[r2SCAN] orthorhombic CaAl2S4 (calcium thioaluminate) (space group No. 66): rms vibrational amplitude of calcium along a single axis at T = 0 K = 0.059 Å, rms vibrational amplitude of aluminum along a single axis at T = 0 K = 0.052 Å, rms vibrational amplitude of sulfur along a single axis at T = 0 K = 0.053 Å
[HSE06 + spin-orbit coupling] SrZrV2O8 (space group C2/m), electrons: peak thermoelectric power factor per relaxation time at 300 K = 6.0 ×10¹⁰ W/(m K² s), peak thermoelectric power factor per relaxation time at 600 K = 14 ×10¹⁰ W/(m K² s), peak thermoelectric power factor per relaxation time at 900 K = 19 ×10¹⁰ W/(m K² s)
[PBE0] orthorhombic InYBa2Te5 (space group No. 36): calculated E_gap = 2.10 eV; vs experimental value: band gap = 1.36 eV (powder, diffuse reflectance)
[r2SCAN+rVV10] trigonal SnBiCsCl6 (space group No. 149): mean Bader atomic volume of cesium = 40.0 Å3, mean Bader atomic volume of bismuth = 20.5 Å3, mean Bader atomic volume of tin = 22.7 Å3, mean Bader atomic volume of chlorine = 36.1 Å3
[PBEsol] trigonal Fe2Si (diiron silicide) (space group No. 164): lattice constant a = 3.883 Å, lattice parameter c = 4.776 Å, mass density = 7.443 g/cm3, mean NN distance = 2.358 Å, shortest Fe nearest-neighbour distance = 2.344 Å, longest Fe bond length in the first coordination shell = 2.401 Å; vs experimental value: a = 3.978, c = 5.069 Å (single crystal, single-crystal X-ray diffraction); Fe2Si (phase not stated): density = 7 g/cm³
[PET-OMat-S (machine-learned potential)] cubic perovskite CaNbO3 (space group Pm-3m): polycrystalline P-wave velocity = 7.463 km/s, transverse wave speed cT in a polycrystalline solid = 3.541 km/s, Debye characteristic temperature from elastic data = 500.7 K
[r2SCAN+D3(BJ)] MgAg2ZrSe4 (space group I-4), on the lattice of MgAg2TiSe4: hole effective mass mh* harmonically averaged over directions = 1.032 m_e
[r2SCAN] hexagonal AlCoY3S7 (space group No. 173): formation energy relative to the convex hull = 29 meV atom⁻¹, cohesive energy (E_coh) = 5.28 eV/atom, mass density = 3.91 g/cm3
[HSE06] monoclinic AmAgBaS3 (space group No. 12): calculated minimum direct energy gap = 1.37 eV
[r2SCAN] Tl3IrF6 (space group Immm): energy separation ΔE to the next valence band = 0.02 eV
[HSE06] GaAl3O6 (space group P-1), Mg on Ga's site (remark: further charges may be stable): acceptor ionization energy (0/1-) = 0.88 eV, charge-state transition level (0/1-) under the CBM = 4.92 eV
[N12-SX] trigonal Ge3S2Te4 (space group No. 156), 3 GPa: calculated E_gap = 0.00 eV